Calculated properties

Formula; Symmetry; System; Method; Remark; Result; observed
MgBi2Te4; R-3m, no. 166; sheared by +2.4% between the [0001] and [1-100] axes; HSE06+D3(BJ); -; lowest ω_opt(Γ) (< 0 if imaginary) 31.35 1/cm; -
EuSi6; Cmcm, no. 63; -; r2SCAN; -; "electric field gradient (EFG) Vzz at europium nuclei 5.30 ×10²¹ V/m²; quadrupole asymmetry parameter for europium 0.27; magnitude of CQ(Eu) 116 MHz; Eu NQR frequency ν_NQR (highest line) 34.2 MHz"; -
Hf2MnCo2Al5; P4/mbm, no. 127; -; r2SCAN; -; ρλ figure of merit along the worst transport axis 33.8 ×10⁻¹⁶ Ω m²; -
MgNiP; Pnma, no. 62; -; r2SCAN; -; "reflectance at a wavelength of 450 nm 43 %; reflectance at a wavelength of 550 nm 33 %; reflectance at a wavelength of 633 nm 29 %; reflectance at a wavelength of 650 nm 29 %"; -
Fe2Co3; I4/mmm, no. 139; -; PBEsol; -; "a-axis resistivity at 300 K 2.5 μΩ·cm; c-axis resistivity at 300 K 2.4 μΩ·cm"; -
Ag4HfTe4; I-42m; electrons; HSE06 with spin–orbit coupling; -; "thermoelectric power (TEP) at 600 K with doping of 1e+18 per cubic centimetre -669 μV/K; thermoelectric power (TEP) at 600 K with doping of 1e+19 per cubic centimetre -471 μV/K; thermoelectric power (TEP) at 600 K with doping of 1e+20 per cubic centimetre -275 μV/K; thermoelectric power (TEP) at 600 K with doping of 1e+21 per cubic centimetre -96 μV/K"; -
GaAl3N4; Amm2; -1% uniaxial strain along [100]; PBEsol; -; computed direct gap Eg,dir 3.157 eV; GaAl3N4 (alloy, P63mc): band gap 5.2 eV (film, doped, 295 K, photoluminescence)
FeAsTe; P21/c; -; r2SCAN; -; "nearest-neighbour Fe–As distance 2.32 angstrom; nearest-neighbour Fe–Te distance 2.57 angstrom"; -
amorphous Al0.5Si0.5O0.91N0.56; -; -; r²SCAN+rVV10; "a learned potential made the glass; this method failed its lab check; its conductivities tend to be low"; "Allen-Feldman thermal conductivity at 100 K 0.501 W m⁻¹ K⁻¹; Allen-Feldman thermal conductivity at 150 K 0.783 W m⁻¹ K⁻¹; Allen-Feldman thermal conductivity at 200 K 0.995 W m⁻¹ K⁻¹; Allen-Feldman thermal conductivity at 250 K 1.15 W m⁻¹ K⁻¹; Allen-Feldman thermal conductivity at 400 K 1.42 W m⁻¹ K⁻¹; Allen-Feldman thermal conductivity at 500 K 1.51 W m⁻¹ K⁻¹"; -
Al2TeSe2; I4_1md, no. 109; self-trapped hole (STH); r²SCAN+rVV10; -; "energy gain upon self-trapping 0.09 eV; height of the level above the top of the valence band 0.33 eV; lattice deformation energy 0.24 eV"; -
Ba2PtIn2BiAs2; P3m1; (11-20) surface; r²SCAN+rVV10; -; work function 3.68 eV; -
La2Rh4Sn3As; P-4m2, no. 115; -; r2SCAN; -; "shear modulus μ 35.1 GPa; elastic modulus (E) 96.0 GPa; Poisson's ratio ν 0.37; ρ_calc 8.79 g cm⁻³; bulk modulus 122 GPa; universal anisotropy 0.13"; -